Measured properties

| formula | volume of the unit cell, experimental |
|---|---|
| GdTlS2 (R-3m, hexagonal axes, 12 atoms per cell, polycrystal, X-ray diffraction) | 318.6 Å³, or 26.55 Å³ per atom |
| UNi5Ge3 (Pnma, 36 atoms per cell, diffraction) | 505.6 Å³, or 14.04 Å³ per atom |
| Mn2CoGa (F-43m, Z = 4, polycrystal, powder XRD) | 201.4 Å³, or 12.59 Å³ per atom |
| ZnPbF6 (R-3, hexagonal axes, 24 atoms per cell) | 332.6 Å³, or 13.86 Å³ per atom |